First-principles data

r2SCAN+rVV10 predicts that Ca4Bi3 [I-43d] has an E$_{hull}$ of 0.0 meV per atom, a cohesive energy E$_{c}$ of 3.39 eV per atom, a Fermi-level density of states of 0.71 per eV per atom, a band value of the electronic specific heat coefficient of 11.76 mJ/(mol K²), a crystallographic density D$_{x}$ of 5.92 g/cm^3 and a formation energy with SOC of -1.046 eV per atom. r2SCAN, harmonic predicts that PdCd$_{2}$Ga [P6$_{3}$/mmc] has a phonon entropy at 298 K calculated with r2SCAN of 169.6 J/(mol K), a r2SCAN maximum zone-center phonon frequency without the nonanalytic correction of 193 1/cm, a largest-magnitude imaginary frequency in the r2SCAN phonon spectrum (shown as negative, 0 if none) of 0 1/cm, a lowest zone-center optical phonon frequency from r2SCAN (imaginary modes shown as negative) of 61 1/cm, an avg. phonon freq. (DFT, r2SCAN) of 115 1/cm and a zero-point energy (ZPE) calculated with r2SCAN of 21.3 meV per atom. DFT (r2SCAN) gives Ti$_{3}$CuGa$_{3}$ [C2/m] an E$_{hull}$ of 66 meV per atom, a cohesive energy E$_{c}$ of 4.18 eV per atom, a Fermi-level density of states of 0.52 per eV per atom, a band value of the electronic specific heat coefficient of 8.54 mJ/(mol K²) and a crystallographic density D$_{x}$ of 6.43 g/cm^3. DFT (r2SCAN) predicts that Sr$_{2}$Pd$_{4}$ZnGe$_{3}$ [P-4m2] has an E$_{hull}$ of 20 meV per atom, a cohesive energy E$_{c}$ of 4.02 eV per atom, a Fermi-level density of states of 0.51 per eV per atom, a band value of the electronic specific heat coefficient of 11.9 mJ/(mol K²) and a crystallographic density D$_{x}$ of 7.45 g/cm^3. PET-OMAD-S (machine-learned potential) gives MgCuSn [F-43m] an orientation-averaged linear thermal expansion coefficient α$_{L}$(300 K) of 17.43 10⁻⁶/K, a Grüneisen constant γ at 300 K of 1.739, a constant-pressure heat capacity (Cp) at 300 K of 72.96 J/(mol K) and a third-law entropy at 298.15 K of 104.43 J/(mol K). DFT (r2SCAN) predicts that La$_{3}$RhIn$_{3}$Ge$_{2}$ [P-62m] has an E$_{hull}$ of 0.0 meV per atom, a cohesive energy E$_{c}$ of 4.43 eV per atom, a Fermi-level density of states of 0.34 per eV per atom, a band value of the electronic specific heat coefficient of 7.29 mJ/(mol K²) and a crystallographic density D$_{x}$ of 7.56 g/cm^3. DFT (r2SCAN) predicts that doubly substituted Cu$_{7}$In$_{3}$ (Cu → Zn at 6 of 28 Cu sites, In → Bi at 2 of 12 In sites) (remark: it fails the test of stability) has a ΔV/V on formation from the elements of -9.04 %, a formation energy relative to the pure elements of 0.00822 eV/atom and a reaction energy for formation from competing phases of 0.066 eV/atom. r2SCAN+U predicts that Ba4PuRu3O12 [R-3m] has an E$_{hull}$ of 2 meV per atom, a Fermi-level density of states of 0.14 per eV per atom, a band value of the electronic specific heat coefficient of 6.4 mJ/(mol K²), a crystallographic density D$_{x}$ of 7.33 g/cm^3 and a D(E$_{F}$) with spin-orbit interaction of 0.16 per eV per atom. DFT (r2SCAN) gives LaFe$_{5}$Ga$_{7}$ [Imm2] an E$_{hull}$ of 53 meV per atom, a cohesive energy E$_{c}$ of 3.86 eV per atom, a Fermi-level density of states of 0.47 per eV per atom, a band value of the electronic specific heat coefficient of 14.3 mJ/(mol K²) and a crystallographic density D$_{x}$ of 7.59 g/cm^3. DFT (r2SCAN) predicts that shirokshinite (KNaMg$_{2}$Si$_{4}$O$_{10}$F$_{2}$) has an entropy of lattice vibrations at 50 K of 18 J/(mol K), an entropy of lattice vibrations at 100 K of 70 J/(mol K), an entropy of lattice vibrations at 200 K of 198 J/(mol K), an entropy of lattice vibrations at 298 K of 316 J/(mol K), an entropy of lattice vibrations at 600 K of 590 J/(mol K) and an entropy of lattice vibrations at 1000 K of 824 J/(mol K). DFT (r2SCAN) predicts that α-quartz SiO$_{2}$ [P3$_{2}$21] (at 3 GPa) has a lowest zone-center optical phonon frequency (negative if imaginary) of 143.4 1/cm, an orientation-averaged linear thermal expansion coefficient α$_{L}$(300 K) of 7.211 10⁻⁶/K, an in-plane (⊥ c) coefficient of linear thermal expansion at 300 K of 8.529 10⁻⁶/K, a linear thermal expansivity along c at 300 K of 4.575 10⁻⁶/K, a Grüneisen constant γ at 300 K of 0.571 and a constant-pressure heat capacity (Cp) at 300 K of 43.65 J/(mol K). Measurements on SiO2 (P3221) at ambient pressure find a linear thermal expansion coefficient of 7.5 10⁻⁶/K (along c, 298.15 K, fit to critically evaluated published measurements). Measurements on SiO2 (quartz, P3121) at ambient pressure find a linear thermal expansion coefficient of 14 10⁻⁶/K (quartz sand), a linear thermal expansion coefficient of 14 10⁻⁶/K (in the basal plane, 273 to 373 K), a Grüneisen parameter of 0.71 (298 K) and a heat capacity of 43.8 J/(mol K) (273 K). r2SCAN, harmonic, at constant volume gives Pd$_{2}$Cu$_{3}$ [I4/mmm] a harmonic phonon specific heat C$_{ph}$ at 298 K using the r2SCAN functional of 118.0 J/(mol K). DFT (r2SCAN) predicts that Bi12NbO20 [I23] has a heat capacity at constant pressure (T = 300 K) of 713 J/(mol K), a heat capacity per unit mass at 300 K of 0.244 J/(g K) and a molar electronic heat capacity C$_{e}$ of 3 J/(mol K). DFT (r2SCAN) predicts that Ti$_{4}$Ga$_{5}$Sn [P4/m] has an E$_{hull}$ of 33 meV per atom, a cohesive energy E$_{c}$ of 4.07 eV per atom, a Fermi-level density of states of 0.38 per eV per atom, a band value of the electronic specific heat coefficient of 8.9 mJ/(mol K²), a crystallographic density D$_{x}$ of 6.74 g/cm^3 and a formation energy with SOC of -0.453 eV per atom. DFT (r2SCAN) predicts that Hf4SiC2S [P-6m2] has an E$_{hull}$ of 82 meV per atom, a cohesive energy E$_{c}$ of 7.19 eV per atom, a Fermi-level density of states of 0.38 per eV per atom, a band value of the electronic specific heat coefficient of 7.04 mJ/(mol K²), a crystallographic density D$_{x}$ of 10.91 g/cm^3 and a formation energy with SOC of -1.154 eV per atom. PBEsol+DMFT predicts that a (110) surface slab of V$_{2}$Ga (about 11 Å thick) has an electronic specific-heat coefficient γ of 20.625 mJ/(mol K²). DFT (r2SCAN) gives Nb$_{2}$Ru$_{3}$Al [P4/mmm] an E$_{hull}$ of 94 meV per atom, a cohesive energy E$_{c}$ of 6.40 eV per atom, a Fermi-level density of states of 0.66 per eV per atom, a band value of the electronic specific heat coefficient of 9.36 mJ/(mol K²) and a crystallographic density D$_{x}$ of 9.54 g/cm^3. r2SCAN+rVV10 predicts that K$_{2}$MnS$_{3}$ [Cmcm] has an E$_{hull}$ of 53 meV per atom, a cohesive energy E$_{c}$ of 3.54 eV per atom, a Fermi-level density of states of 0.06 per eV per atom, a band value of the electronic specific heat coefficient of 0.90 mJ/(mol K²) and a crystallographic density D$_{x}$ of 2.57 g/cm^3. DFT (r2SCAN) predicts that La$_{4}$Si$_{3}$ [I-43d] has an E$_{hull}$ of 0.0 meV per atom, a cohesive energy E$_{c}$ of 5.01 eV per atom, a Fermi-level density of states of 0.03 per eV per atom, a band value of the electronic specific heat coefficient of 0.49 mJ/(mol K²) and a crystallographic density D$_{x}$ of 5.21 g/cm^3. DFT (r2SCAN) gives Mg$_{6}$MnSe$_{8}$ [Fm-3m] an entropy of lattice vibrations at 50 K of 42 J/(mol K), an entropy of lattice vibrations at 100 K of 156 J/(mol K), an entropy of lattice vibrations at 200 K of 356 J/(mol K), an entropy of lattice vibrations at 298 K of 492 J/(mol K), an entropy of lattice vibrations at 600 K of 746 J/(mol K) and an entropy of lattice vibrations at 1000 K of 934 J/(mol K). r2SCAN+rVV10 predicts that glassy Zn$_{32}$In$_{14.4}$O$_{53.6}$ (remark: a learned potential made the glass) has a vibrational entropy at 300 K of 2.80 k_B per atom and a ZPVE of 57.7 meV per atom. DFT (r2SCAN) predicts that Ag$_{6}$SeF$_{12}$ [R-3] has an E$_{hull}$ of 32 meV per atom, a cohesive energy E$_{c}$ of 2.95 eV per atom, a Fermi-level density of states of 0.42 per eV per atom, a band value of the electronic specific heat coefficient of 18.8 mJ/(mol K²) and a crystallographic density D$_{x}$ of 5.55 g/cm^3. DFT (r2SCAN) gives Ba$_{2}$AuGa$_{3}$Al$_{4}$ [P-4m2] an E$_{hull}$ of 31 meV per atom, a cohesive energy E$_{c}$ of 3.51 eV per atom, a Fermi-level density of states of 0.39 per eV per atom, a band value of the electronic specific heat coefficient of 9.1 mJ/(mol K²), a crystallographic density D$_{x}$ of 5.78 g/cm^3 and a formation energy with SOC of -0.476 eV per atom. DFT (r2SCAN) gives LaNiZn4 [P-6m2] an E$_{hull}$ of 13 meV per atom, a cohesive energy E$_{c}$ of 2.76 eV per atom, a Fermi-level density of states of 0.54 per eV per atom, a band value of the electronic specific heat coefficient of 7.68 mJ/(mol K²) and a crystallographic density D$_{x}$ of 7.50 g/cm^3.